Calculated properties

DFT (r2SCAN) predicts that ScRhZn in P-62m has a Sc 3d projected DOS at the Fermi level (states/eV per Sc atom) of 0.92, a Rh 4d projected DOS at the Fermi level (states/eV per Rh atom) of 0.37 and a Zn 3d projected DOS at the Fermi level (states/eV per Zn atom) of 0.009.

DFT (r2SCAN) predicts that CsCl-type TiRu has a vibrational Helmholtz energy A<sub>vib</sub> at 50 K of 41 meV atom⁻¹, a vibrational Helmholtz energy A<sub>vib</sub> at 100 K of 39 meV atom⁻¹, a vibrational Helmholtz energy A<sub>vib</sub> at 200 K of 27 meV atom⁻¹, a vibrational Helmholtz energy A<sub>vib</sub> at 298 K of 5 meV atom⁻¹, a vibrational Helmholtz energy A<sub>vib</sub> at 600 K of -105 meV atom⁻¹ and a vibrational Helmholtz energy A<sub>vib</sub> at 1000 K of -308 meV atom⁻¹.

r2SCAN+rVV10 predicts that KPrTe4 in P4/nbm (at 300 K) has a κ<sub>ph</sub> of 1.3 W m-1 K-1, a phonon thermal conductivity of the isotopically pure crystal of 1.3 W m-1 K-1, a lattice thermal conductivity κ<sub>L</sub> for 100 nm grains of 1.0 W m-1 K-1, a lattice thermal diffusivity α<sub>L</sub> of 1.1 mm²/s, a C<sub>V</sub> per unit volume of 1.16 MJ/(m³ K) and a heat-capacity-weighted mean anharmonic linewidth relative to frequency (%) of 2.5.

r2SCAN with HSE06 band edges predicts that substitutional Cl on the O site in La<sub>2</sub>Zr<sub>2</sub>O<sub>7</sub> in No. 227 (Wyckoff site 48f, x = 0.42, y = 0.12, z = 0.12, optimal growth conditions for forming this defect) (remark: further charges may be stable) has a formation energy with the Fermi level at midgap of 0.58 eV.

DFT (r2SCAN) gives Zr3TaN4 in R-3m (remark: has imaginary modes) a most negative phonon frequency of -101 cm⁻¹ and an ω<sub>max</sub> of 538 cm⁻¹.

r2SCAN shifted to the HSE06 gap gives Li<sub>2</sub>NpN<sub>2</sub> in No. 164 a computed excess of the optical onset over the energy gap of 0.30 eV, a threshold energy for direct absorption of 10 per micrometer of 2.66 eV, an α<sub>dir</sub>(589 nm) of 0.00 per μm and an ideal solar cell efficiency for a 0.5 μm thick absorber with direct absorption only of 11.0 %.

DFT (r2SCAN) predicts that Pd<sub>8</sub>InSi<sub>2</sub> in No. 12 has an unscreened Drude plasma energy of 4.67 eV, a minimum unscreened plasma energy over polarizations of 4.41 eV, a quasi-static Q<sub>LSPR</sub> (−ε<sub>1</sub>/ε<sub>2</sub>) at 633 nm of 0.50, a solar-weighted absorptance of an optically thick sample of 36 %, a visible transmittance T<sub>vis</sub> at a film thickness of 10 nm of 32 % and a hyperbolic bandwidth of 0.00 eV.

hybrid DFT (HSE06) predicts that Ag on Si's site in diamond cubic Si in Fd-3m (remark: at or just beyond a band edge in HSE06) has a double donor level (2+/+) above E<sub>v</sub> of -0.08 eV and a double donor level (2+/+) below E<sub>c</sub> of 1.22 eV.

DFT (r2SCAN) predicts that Ca<sub>2</sub>AgAu<sub>6</sub> in No. 164 has a Ca 3d projected DOS at the Fermi level (states/eV per Ca atom) of 0.35, an Ag 4d projected DOS at the Fermi level (states/eV per Ag atom) of 0.076 and an Au 5d projected DOS at the Fermi level (states/eV per Au atom) of 0.13.

vdW-DF predicts that Ge<sub>5</sub>Si<sub>8</sub>C in No. 160 has a volume per atom of 21 Å³ per atom.

r2SCAN shifted to the HSE06 gap gives Cu2MnSiSe4 in Pmn21 a n<sub>a</sub>(589 nm) of 2.95, a refractive index along the b axis at 589 nm of 3.01 and a c-axis refractive index at 589 nm of 3.03.

hybrid DFT (HSE06) predicts that the (110) surface of MgAu2Bi in P4/mmm (4.8 Å film) (remark: doubtful: it includes the strain energy of another functional's geometry) has a surface energy per unit area of 0.6 J m-2.

DFT (PBEsol) gives substitutional Ti on the Sc site in Ba<sub>2</sub>Sc<sub>2</sub>O<sub>5</sub> in No. 123 (sublattice concentration 1/8) (remark: doubtful) a total spin magnetic moment of the cell of 0.185 μB and a largest atomic spin magnetic moment of 0.009 μB.

revPBE+D3 gives tetragonal spinel LiZnNbO<sub>4</sub> in No. 95 a static k value of 17. Experimentally, it has a static permittivity of 15.6 (powder, microwave dielectric measurement).

hybrid DFT (HSE06) gives the Ag–As complex (Ag<sub>Cd</sub>–As<sub>Te</sub>) in zinc-blende CdTe a spin magnetic moment in the +2 charge state of 0 μB, a spin magnetic moment in the -1 charge state of 1 μB and a spin magnetic moment in the -2 charge state of 0 μB.

hybrid DFT (HSE06) predicts that NaCmNb4O12 in I4/mmm has a computed E<sub>gap</sub> of 2.8 eV.

r2SCAN+rVV10 gives CuAl<sub>2</sub> (110) (I4/mcm) deposited on SiO<sub>2</sub> (01-11) (P3<sub>2</sub>21) a minimum distance across the interface d<sub>min</sub> of 1.88 angstrom and a dipole potential step across the interface of 0.16 eV.

DFT (r2SCAN) gives Eu2B5O9Br in Pnn2 a width of the fully spin-polarized energy window below the VBM of 4.64 eV and a CBM offset between the two spin channels of 0.30 eV.

DFT (r2SCAN) predicts that CaMgPt<sub>2</sub>Ga<sub>4</sub> in No. 38 has a nearest-neighbour bond length d(Pt–Ga) of 2.57 angstrom, a nearest-neighbour bond length d(Mg–Pt) of 2.76 angstrom and a nearest-neighbour bond length d(Ca–Pt) of 2.77 angstrom.

DFT (r2SCAN) gives Nb2O2(Se2O5)(SeO3)2 in Pc a max. longitudinal piezo coefficient e of 0.61 C/m2, a magnitude of d<sub>h</sub> of 5.6 pC/N, a maximum longitudinal piezoelectric voltage coefficient of 109 mV m/N, a maximum piezoelectric coupling k² for the thickness mode of 3.5 % and a largest effective e<sub>31</sub> of a substrate-clamped film of 0.85 C/m2.

DFT (r2SCAN) predicts that Ca<sub>4</sub>NiCo<sub>3</sub> in No. 25 has a total magnetic moment per atom of 0.5 μ_B/atom.

DFT (r2SCAN) predicts that a neutral Ta vacancy in AgTaS<sub>3</sub> in No. 63 (Ta-rich chemical potentials) has an unrelaxed formation energy E<sub>f</sub> of 8.20 eV and a change in net magnetisation of 0.0 μB.

DFT (r2SCAN) gives Ca<sub>2</sub>Ru<sub>2</sub>GeSi in No. 99 a perceptual lightness L* of 72, a CIE 1976 a* coordinate of -3, a CIELAB b* of 9 and a C* (CIELAB color) of 10.

r2SCAN+rVV10 gives CsAgPdCl6 in P312 a hole effective mass m<sub>h</sub>* in the (001) plane of 22 m_0 and a hole eff. mass (c direction) of 29 m_0.

DFT (r2SCAN) gives Tb<sub>2</sub>Mn<sub>3</sub>Si<sub>5</sub> in No. 128 a ΔE<sub>f</sub> of -0.6 eV/atom.

DFT (r2SCAN) gives Sc<sub>6</sub>Pd<sub>5</sub>In in No. 71 a volume per atom of 19 Å³ per atom.

DD-RSH-CAM+SOC predicts that BaF<sub>2</sub> in No. 189 has a computed E<sub>gap</sub> of 11.8 eV. In experiments on BaF2 (Fm-3m), the band gap is 10.5 eV.

r2SCAN+rVV10 gives melt-quenched amorphous C<sub>61</sub>B<sub>24</sub>N<sub>15</sub> (mass density 3.048 g cm⁻³) (remark: a learned potential made the glass; the glass is under strong stress) a constant-volume specific heat (harmonic approximation, 500 K) of 1.28 kJ/(kg K) and a constant-volume specific heat (harmonic approximation, 600 K) of 1.46 kJ/(kg K).

r2SCAN with HSE06's shift predicts that melt-quenched amorphous SiO<sub>2</sub>-GeO<sub>2</sub>-WO<sub>3</sub>-TiO<sub>2</sub> (molar ratio 40:28:24:8) (remark: a learned potential made the glass) has a computed Tauc gap of 4.524 eV and a RI at 633 nm of 1.644.

DFT (r2SCAN) predicts that Cs<sub>2</sub>NpBr<sub>6</sub> in No. 225 (remark: not the ground state) has a volume per atom of 39 Å³ per atom.

DFT (r2SCAN) gives ScCu<sub>12</sub> in No. 139 a Sc 3d projected DOS at the Fermi level (states/eV per Sc atom) of 1.05 and a Cu 3d projected DOS at the Fermi level (states/eV per Cu atom) of 0.11.

DFT (LDA) gives LuInS<sub>3</sub> in No. 36 (remark: doubtful: it includes the strain energy of another functional's geometry) a ΔE<sub>f</sub> of -1.4 eV/atom.